DFT results

crystal & symmetry & system & functional & remark & result & expt. \\
\hline
cubic Co6 Ga2 Y3 & Im-3m & - & DFT (r2SCAN) & - & saturation magnetic polarisation Js 0.49 T; Fermi-level spin polarization -56 % & - \\
monoclinic Br1 H1 O1 Rb2 & P21/m & - & r2SCAN+rVV10 & - & effective mass of holes in the b direction 6.0 m_e; hole effective mass along the c axis 42 m_e & - \\
tolbachite (copper(II) chloride) & C2/m & - & rev-vdW-DF2 & - & average volume per atom 21.4 Å³ per atom & volume = 21.92 Å³/atom (diffraction) \\
hexagonal Ba(NO2)2·H2O & P65 & - & DFT (r2SCAN) & - & mean Ba Bader volume 24.1 Å³; mean N Bader volume 11.0 Å³; mean H Bader volume 2.0 Å³; mean O Bader volume 15.5 Å³ & - \\
trigonal B2 Ga1 N1 Sb2 & P3m1 & - & MS2 & - & density of states N(E) averaged over approximately EF ± 0.2 eV 0.082 states/eV per atom & - \\
tetragonal Cu2 F8 Hg1 Na1 & I422 & - & DFT (r2SCAN) & - & saturation magnetic polarisation Js 0.078 T; Fermi-level spin polarization 100 % & - \\
monoclinic Cs2 Ir1 Na2 O4 & C2/m & - & DFT (r2SCAN) & - & mh at 2° to the (100) plane normal 34 m_e; hole eff. mass (2° from c) 48 m_e & - \\
monoclinic Ag2 Ni4 Si7 & C2/m & - & DFT (r2SCAN) & - & CIELAB lightness L* 77; redness (a*) -2; colour coordinate b* 3; CIE 1976 a,b chroma 4 & - \\
Fm-3m SrCl2(110) on F-43m AlP(110) & - & - & r2SCAN+rVV10 with HSE06 band edges & - & hole barrier from SrCl2 into AlP -3.16 eV; electron barrier from AlP into SrCl2 1.22 eV & - \\
Mg2SiO4 & Fd-3m & Si on Mg's site & r2SCAN with HSE06 band edges & - & zero-phonon line for hole capture in charge state 0 4.74 eV; relaxation energy for hole capture in charge state 0 1.76 eV; mean phonon energy ħω for hole capture at q = 0 78 meV; lower limit on the Huang–Rhys factor for hole capture by a center of charge 0 22.6; classical energy barrier for hole capture by multiphonon emission at charge 0 1.26 eV; vertical emission energy for radiative hole capture by the 0 state 2.98 eV & - \\
orthorhombic Ga1 S9 Sb1 Sm4 & Aea2 & - & DFT (r2SCAN) & - & 5d-projected electron count per Sm site in the occupied bands 1.8; 4s-projected electron count per Ga site in the occupied bands 1.0; Ga 4s-band center vs. VBM (occupied states) -7.38 eV; 4p-projected electron count per Ga site in the occupied bands 1.7; 5s-projected electron count per Sb site in the occupied bands 1.8; Sb 5s-band center vs. VBM (occupied states) -8.00 eV & - \\
orthorhombic Nb2 Pd3 Se8 & Pbam & at a temperature of 600 K & DFT (r2SCAN) & - & ω at 50% κph accumulation 39 cm-1; ω at 90% κph accumulation 98 cm-1 & - \\
rhombohedral Al3 La2 Mn1 & R-3m & - & DFT (r2SCAN) & - & unscreened plasma frequency 3.75 eV; Fermi velocity vF (rms) 4.72 ×10⁵ m/s; ρλ 17.9 ×10⁻¹⁶ Ω m²; minimum plasma frequency 3.68 eV; largest principal plasma frequency 3.78 eV; resistivity scaling figure of merit ρλ for the best axis 17.6 ×10⁻¹⁶ Ω m² & - \\
β-W (100) on top of MgTi2O5 (110) & - & - & r2SCAN+rVV10 with HSE06 band edges & this method failed a lab check: a barrier's change between two metals on one substrate & Schottky barrier Φn 0.514 eV; Schottky barrier Φp 3.94 eV & - \\
monoclinic Bi2 F8 Fe1 & C2/m & - & hybrid DFT (HSE06) & - & total magnetic moment per atom 0.36 Bohr magnetons per atom & - \\
RbVBP2O8(OH) & P21/c & - & r2SCAN+U & - & saturation magnetic polarisation Js 0.12 T & - \\